Computed values

Task: estimate the MACE-MPA-0 (machine-learned potential) result for FeCoAl$_4$O$_8$ [No. 216] (remark: not the ground state).
Answer: volume 10 Å³ per atom

Q: What does r2SCAN+U give for SrMoF$_7$ [No. 4]?
A: The volume is 13 Å³ per atom.

Q: What does r2SCAN+rVV10 give for a disordered solid solution of ZrTe$_{0.75}$Se$_{2.25}$ [No. 11]?
A: The volume is 26 Å³ per atom.

Q: What does r²SCAN give for a random alloy of Y1.792In0.208O3 [Ia-3]?
A: The volume is 15 Å³ per atom.

Task: estimate the r²SCAN result for Al$_7$CrW$_{12}$O$_{48}$ [No. 1].
Answer: volume 15 Å³ per atom

Task: estimate the r2SCAN+rVV10 result for KHg$_2$O$_2$I [No. 180].
Answer: volume 24 Å³ per atom

Task: estimate the r²SCAN result for Ba$_3$Gd$_2$O$_5$Br$_2$ [No. 139].
Answer: volume 22 Å³ per atom

Task: estimate the r2SCAN+U result for SrAg$_2$CuF$_6$ [No. 14].
Answer: volume 15 Å³ per atom

Task: estimate the r2SCAN+rVV10 result for P4O3S6 [P21/m].
Answer: volume 21 Å³ per atom

Q: What does r2SCAN+rVV10 give for La$_4$BiTe$_3$ [No. 65]?
A: The volume is 34 Å³ per atom.

Task: estimate the r2SCAN+rVV10 result for BaSn$_5$Te$_6$ [No. 12].
Answer: volume 34 Å³ per atom

Task: estimate the PET-OMat-S (machine-learned potential) result for CrAg5 [Cmmm].
Answer: volume 18 Å³ per atom

Task: estimate the r²SCAN result for YbBe$_{13}$ [No. 226].
Answer: volume 9 Å³ per atom

Q: What does r²SCAN give for Mg4Pd2Zn [P4/mmm]?
A: The volume is 18 Å³ per atom.

Q: What does r2SCAN+U+rVV10 give for Li$_2$SnVBr$_6$ [No. 146]?
A: The volume is 26 Å³ per atom.

Q: What does SevenNet-l3i5 (machine-learned potential) give for La4CoBi2 [P21/m] (remark: doubtful: it relaxed to a cell whose proportions differ from the given one's by over 8%)?
A: The volume is 34 Å³ per atom.

Q: What does WC give for rock salt AlN?
A: The volume is 8 Å³ per atom.
In experiments on AlN (P63mc), the volume is 10.43 Å³/atom (diffraction).

Task: estimate the r²SCAN result for Ba$_4$AgTa$_3$O$_{12}$ [No. 148].
Answer: volume 15 Å³ per atom

Q: What does r²SCAN give for Fe3CoSb4 [P-3m1]?
A: The volume is 18 Å³ per atom.

Task: estimate the r²SCAN result for La$_4$ZrN$_5$ [No. 87].
Answer: volume 17 Å³ per atom

Task: estimate the LDA result for W$_3$Rh [No. 225].
Answer: volume 15 Å³ per atom

Q: What does PBEsol give for HfNi$_5$ [No. 216]?
A: The volume is 12 Å³ per atom.

Task: estimate the r²SCAN result for ScNi4Zn [F-43m].
Answer: volume 12 Å³ per atom

Task: estimate the r²SCAN result for MgZn$_5$CdSe$_7$ [No. 8].
Answer: volume 24 Å³ per atom